Formula & Symmetry & Case & Method & Remark & Volume [Å³/atom] & measured \\
\hline
OV$_{2}$Zn & No. 63 & - & HSE06 & - & 11.0 & - \\
TiNbGaC & Pm & - & r2SCAN & - & 14.0 & - \\
AlRuNi2C & P4/mmm & - & r2SCAN & - & 11.2 & - \\
AsAuBa & No. 194 & - & MACE-MPA-0 (machine-learned potential) & - & 28.2 & - \\
CsNO3 & R32 & - & r2SCAN0 & - & 23.0 & CsNO3 (P31): volume 17.70 Å³/atom (diffraction) \\
Co$_{3}$IrPd$_{2}$Y$_{8}$ & No. 6 & - & HISS & - & 21.9 & - \\
Co$_{3}$Ni$_{2}$Si$_{5}$ & No. 123 & - & HSE06 & - & 10.7 & - \\
SrCuSb2 & P4/nmm & - & r2SCAN+rVV10 & - & 25.9 & - \\
Al$_{3}$Ba$_{2}$Cd$_{4}$Cu & No. 115 & - & MACE-MPA-0 (machine-learned potential) & - & 25.9 & - \\
Mn$_{4}$NiTa$_{5}$ & No. 123 & - & GAM & - & 14.3 & - \\
paraelectric rubidium dihydrogen phosphate & No. 122 & - & r2SCAN & - & 13.0 & RbH2PO4 (Fdd2): volume 13.04 Å³/atom (diffraction) \\
BaMnO$_{6}$SrZr & No. 216 & ↑↑ spin arrangement & LDA & - & 12.3 & - \\
tetragonal Ruddlesden-Popper Sr3Hf2O7 & I4/mmm & - & r2SCAN & - & 14.7 & - \\
Nb4Ru4CN3 & P-1 & - & PBEsol & - & 11.8 & - \\
F$_{6}$K$_{4}$Pb & No. 167 & - & r2SCAN & - & 19.3 & - \\
RuScZn$_{2}$ & No. 139 & - & optB88-vdW & - & 15.4 & - \\
HfPtSe$_{6}$Te & No. 164 & - & r2SCAN+rVV10 & - & 24.4 & - \\
InAl2BP4 & Imm2 & - & r2SCAN & - & 19.7 & - \\
TiGeO4 & Cmcm & - & HSE06 & - & 11.6 & - \\
cubic perovskite SrNbO3 & Pm-3m & - & r2SCAN & - & 13.2 & SrNbO3 (Pnma): volume 13.07 Å³/atom (diffraction) \\
dipotassium diselenide & No. 194 & - & optPBE-vdW & - & 34.6 & - \\
Ca3PdAg & P21/c & - & r2SCAN & - & 28.1 & - \\
CoNb$_{3}$Ni$_{2}$Si$_{3}$ & No. 156 & +0.5% (0001) biaxial strain & PBEsol & - & 14.8 & - \\
HfSiW & No. 69 & - & r2SCAN & - & 16.0 & - \\
α-titanium & - & - & r2SCAN & - & 17.3 & volume 17.66 Å³/atom (diffraction) \\
full-Heusler Co$_{2}$GaMn & - & +1% (111) biaxial strain & r2SCAN & - & 11.6 & - \\
FeIrZn$_{6}$ & No. 25 & - & HISS & not the ground state & 13.9 & - \\
Bi$_{2}$InO$_{6}$Y & No. 7 & - & r2SCAN & - & 14.8 & - \\
MgCoZn & Imma & - & r2SCAN & - & 14.3 & - \\
AgSScSe & No. 8 & -3% (010) biaxial strain & r2SCAN & - & 20.1 & - \\
Li4HoEr3S8 & R-3m & - & r2SCAN & - & 20.0 & - \\
ordered Sn$_{2.5}$Si$_{0.5}$C$_{2}$ & No. 8 & - & r2SCAN & - & 17.4 & - \\